Calculated properties

| Formula | Symmetry | System | experiment | Functional | Remark | Result |
|---|---|---|---|---|---|---|
| Ta5Nb4Pd2 | C2/m | - | - | r²SCAN | - | density of electronic states at εF 0.74 per eV per atom |
| rhombohedral Ba2Zr7O16 | R-3 | - | - | r²SCAN | - | lattice thermal conductivity along the a axis at 300 K from the Boltzmann transport equation with r2SCAN 4.46 W/(m·K); lattice thermal cond. κ_latt ∥ b (T = 300 K, r2SCAN, Boltzmann eq.) 4.46 W/(m·K); lattice thermal conductivity κL in the c direction at 300 K from the phonon BTE with the r2SCAN functional 5.93 W/(m·K); Λ50 at 300 K (phonon BTE, r2SCAN) 35.8 nm; directionally averaged lattice thermal conductivity κl at 300 K for a monoisotopic composition (Peierls–Boltzmann equation, r2SCAN) 4.97 W/(m·K); four-phonon scattering fraction for heat-carrying modes at 300 K from the Boltzmann transport equation with r2SCAN 4.0 % |
| hexagonal lanthanum sesquioxide | P-3m1 | pair made of lanthanum-site silicon and lanthanum-site zirconium (SiLa–ZrLa) | - | PBE0 | the host may rearrange around Si_La–Zr_La(+3) | (+3/+2) CTL above the VBM 0.87 eV |
| interface between a-Sc0.7Er0.3O1.5 and 4H-SiC | - | - | - | dielectric-dependent PBE0 | a learned potential made the glass; 4f levels left out | calculated insulator bandgap Eg 5.86 eV |
| chalcopyrite silver indium ditelluride | - | - | formation enthalpy -115.1 kJ/mol (powder, 298 K, solid-state EMF at 420-489 K) | revTPSS | - | E_form -0.18 eV per atom |
| film of BaMg2P2 (0001) on cubic cadmium selenide (111)A | - | - | - | r2SCAN+rVV10 with HSE06 band edges | - | VBM of the film relative to the substrate 0.54 eV; CBM of the film relative to the substrate 0.90 eV |
| thenardite (disodium sulfate) | - | - | - | r²SCAN | - | 3p-projected electron count per S site in the occupied bands 1.2; band center ε_3p − E_VBM of occupied S states -5.89 eV; 2p-projected electron count per O site in the occupied bands 5.0; band center ε_2p − E_VBM of occupied O states -2.60 eV |
| ZrP2O7 | Pa-3 | electrons | - | HSE06 + spin-orbit coupling | - | thermoelectric power (TEP) at 600 K with doping of 1e+18 per cubic centimetre -688 uV/K; thermoelectric power (TEP) at 600 K with doping of 1e+19 per cubic centimetre -490 uV/K; thermoelectric power (TEP) at 600 K with doping of 1e+20 per cubic centimetre -294 uV/K; thermoelectric power (TEP) at 600 K with doping of 1e+21 per cubic centimetre -113 uV/K |